Formula; Symmetry; Case; Method; Remark; Result; expt.
Li2CGe; P6_3/mmc, #194; -; GGA-PBEsol; -; "density ρ 3.266 g/cm3; average nearest-neighbor distance 2.271 Å; unit cell dimension a 2.719 Å; c 15.65 Å; average distance from the Li site to its 3 nearest neighbors 2.122 Å"; -
U2CoBiSb3; P-4m2, #115; -; r2SCAN+rVV10; -; average volume per atom 25.2 Å³/atom; -
Sc2GaAlN4; Pm, #6; -; GGA-PBE; -; static dielectric constant 12.6; -
Na2GeIrO6; R3, #146; -; r²SCAN; -; "site magnetic moment (max.) 1.07 μ_B; volume magnetization μ0M 0.00 T; ferromagnetic stabilization energy relative to the lowest competing magnetic order -51 meV per magnetic atom"; -
hexagonal close-packed sodium; -; -; PET-OMAD-S (machine-learned potential); -; average volume per atom 36.4 Å³/atom; volume = 37.81 Å³/atom (5 K, diffraction)
LiYTe2; R-3m, #166; -; r2SCAN+rVV10; -; computed bandgap energy 1.26 eV; -
Ga2Al3As4Sb; R3m; -; PBE0; -; computed Eg^dir 1.757 eV; -
scandium dihydride; Fm-3m, #225; lattice parameters set to LuH2 values; GGA-PBEsol; -; lowest zone-center optical phonon frequency (negative if imaginary) 828.6 cm⁻¹; -
TiRuAgAl; I-4m2, #119; -; GGA-PBEsol; -; lowest zone-center optical phonon frequency (negative if imaginary) 117.1 cm⁻¹; -
D022 TaAl3; I4/mmm; -; EAM (force field); -; lowest zone-center optical phonon frequency (negative if imaginary) 111.5 cm⁻¹; -
HgMnS2; I-42d, #122; -; r2SCAN+rVV10 fit to orders, Monte Carlo; -; T_N from exchange constants fitted to spin-configuration energies 238 K; -
TaW3; Cmmm; -; EAM (force field); -; "polycrystalline shear modulus in the Voigt-Reuss-Hill approximation 128.2 GPa; Young's modulus (Voigt–Reuss–Hill average) 333.2 GPa; Voigt-Reuss-Hill Poisson ratio ν_VRH 0.299; polycrystalline P-wave velocity 4.897 km s⁻¹; vt (polycrystal) 2.621 km s⁻¹; elastic-constant Debye temperature TD 343.8 K"; -
magnesium germanium nitride; P3m1, #156; (0001) plane strained biaxially by -3%; PET-OMAD-S (machine-learned potential); -; average volume per atom 11.4 Å³/atom; -
Na2CrF4; P2_1/c, #14; -; r2SCAN+U; the magnetic order is undecided; "site magnetic moment (max.) 3.09 μ_B; volume magnetization μ0M 0.53 T; ferromagnetic stabilization energy relative to the lowest competing magnetic order 0.0 meV per magnetic atom"; -
WPtSi; F-43m, #216; -; PET-OMat-S (machine-learned potential); -; lowest zone-center optical phonon frequency (negative if imaginary) 160.3 cm⁻¹; -
SbAsO2F2; P-1, #2; -; r2SCAN+D4; -; formation energy -1.83 eV per atom; -
In2Ga4O9; P-3c1, #165; -; r²SCAN; -; total magnetic moment per atom 0.00 Bohr magnetons per atom; -
ScC2; P6/mmm; -; GGA-PBEsol; -; "basal-plane ρλ 8.025 10⁻¹⁶ Ω m²; out-of-plane (c-axis) ρλ product 5.556 10⁻¹⁶ Ω m²"; -
CaMg2Sb2; P-3m1; -; GLLB-SC; -; CBM effective mass 0.32 m0; -
La3CoO6; Cmc2_1, #36; double counting: following, kelvin: 600; PBEsol+DMFT at 600 K with no U on the anions, paramagnetic; -; "band gap of the paramagnetic state from DMFT 1.1 eV; largest long-lived local moment along one axis in paramagnetic DMFT 3.5 μ_B; largest instantaneous local magnetic moment along one axis from DMFT 3.56 μ_B"; -
tin dioxide; I-42d, #122; -; MACE-MPA-0 (machine-learned potential); -; formation energy -1.49 eV per atom; SnO2 (rutile, P42/mnm): formation enthalpy = -138.8 kcal/mol
α′-Ag3In; Pm-3m; at 2.5 GPa; GGA-PBEsol; -; "mean Fermi velocity ⟨vF⟩ 12.40 10⁵ m/s; polycrystalline shear modulus in the Voigt-Reuss-Hill approximation 30.30 GPa; Young's modulus (Voigt–Reuss–Hill average) 83.75 GPa; second-order elastic constant C11 136.0 GPa; second-order elastic constant C12 109.2 GPa; second-order elastic constant C44 51.85 GPa"; Ag3In (alloy, P63/mmc) at ambient pressure: Young's modulus = 82.3 GPa (303 K, nanoindentation)
YAlGaN3; P3m1, #156; -; PET-OMAD-S (machine-learned potential); without LO-TO splitting; highest phonon wavenumber at q = 0 (without LO–TO splitting) 658 cm⁻¹; -
NaErO2; R-3m, #166; -; r²SCAN; -; formation energy -3.12 eV per atom; -
NaPt2Cu3; P6/mmm, #191; -; r²SCAN; -; formation energy -0.11 eV per atom; -
VPN3; C2/c, #15; -; r²SCAN; -; average volume per atom 9.5 Å³/atom; -
CsPb2F5; P-3m1, #164; -; HSE; -; "computed minimum vertical gap between the valence and conduction bands 5.08 eV; density ρ 6.34 g/cm3"; -
Ca2MgN2; Cmc21; -; r2SCAN+rVV10; -; formation energy -0.96 eV per atom; -
Ba2Sr2Hg; I4/mmm; wavelength: 555, thickness: 10; PBEsol, for the best-conducting or the mean polarisation; -; energy of the lowest-lying plasmon mode for the most conducting or the mean polarization 4.38 eV; -
TaMo3; P4/mmm, #123; -; PET-OMat-S (machine-learned potential); -; average volume per atom 16.3 Å³/atom; -
SrAgAs; P6_3/mmc, #194; -; HSE; -; computed bandgap energy 0.36 eV; -
La2AsP; P4/mmm, #123; -; GGA-PBEsol; -; "vt (polycrystal) 2.757 km s⁻¹; elastic-constant Debye temperature TD 301.7 K"; -